Within r²SCAN with spin–orbit coupling, garnet-type Mn3Cr2Ge3O12 is found to have a Cr orbital magnetic moment (spin quantization axis along a) of -0.026 μB. Within HSE06 with spin–orbit coupling, mobile electrons in rhombohedral ordered MgSe0.5S0.5 [R-3m] is found to have a S (600 K, doping 1e+18 cm⁻³) of -532 μV K⁻¹, a S (600 K, doping 1e+19 cm⁻³) of -335 μV K⁻¹, a S (600 K, doping 1e+20 cm⁻³) of -154 μV K⁻¹ and a S (600 K, doping 1e+21 cm⁻³) of -43 μV K⁻¹. Within r²SCAN+rVV10, orthorhombic V4Ni [Fmmm] (at a pressure of 12 GPa) is found to have a mean density of states in a window of roughly ±0.2 eV centred on E_F of 1.258 states/eV per atom. Within r²SCAN+U, rhombohedral ZnNiTi(PO4)3 [R3c] is found to have a P-site V_zz of 1.79 ×10²¹ V/m² and a P quadrupolar asymmetry parameter η_Q of 0.62. tetragonal MgPd2Sn [P4/mmm] was studied in r2SCAN, where its ρλ product along the least favorable axis equals 10.4 ×10⁻¹⁶ Ω m². Within r2SCAN, rhombohedral HfZrZn17 [R3m] is found to have a L* of 80, a redness (a*) of 1, a colour coordinate b* of 0.00 and a chroma C* of 1. Within r2SCAN, tetragonal Al2CS [P-4m2] (remark: signs depend on the cell's orientation) is found to have a second harmonic generation (SHG) coefficient d31 of 7.53 pm/V. orthorhombic MnPd4Au [Cmmm] was studied in r2SCAN, where its density of states at the Fermi energy including spin-orbit interaction equals 0.61 per eV per atom. rhombohedral K6CdP2Te [R-3m] was studied in r2SCAN, where its magnetization M equals 0.00 μB per atom. Within r2SCAN, a (010) slab of monoclinic NiCu11Ge4 [P21/m] (NM calculation) is found to have a surface energy σ of 1.14 J/m^2. Zr3O [R-3c] was studied in MACE-MPA-0 (machine-learned potential), where its V/N equals 18.5 Å^3/atom. Experiment gives it a volume of 17.83 Å³/atom (diffraction). Within r2SCAN, orthorhombic CeNiSnH [Pnma] is found to have a real part of the dielectric function at 633 nm of 3.1 and an ε_2 at 633 nm of 17. tetragonal Ti4FeAu [P4/mmm] was studied in r2SCAN, where its density equals 7.929 g/cm3, its average nearest-neighbour interatomic distance equals 2.694 Å, its lattice parameter a equals 2.967 Å, its unit cell dimension c equals 10.57 Å and its average Fe-site bond length (8 nearest neighbors) equals 2.559 Å. Within r²SCAN shifted to the HSE06 gap, trigonal TbDyO2(CN2) [P3m1] is found to have a n_o(589 nm) of 1.87 and a refractive index n_c at 589 nm of 2.22. hexagonal Sc3Ru3Ge2Si [P-62m] was studied in MACE-MPA-0 (machine-learned potential), where its C44 equals 93.00 GPa, its Voigt-Reuss-Hill Poisson ratio ν_VRH equals 0.287, its longitudinal wave velocity of the polycrystalline aggregate equals 5.994 km s⁻¹, its polycrystalline shear wave velocity equals 3.278 km s⁻¹ and its Θ_D (elastic) equals 431.6 K. rhombohedral Zn2CoF6 [R3] was studied in r²SCAN+U, where its m_e* equals 0.51 m_e.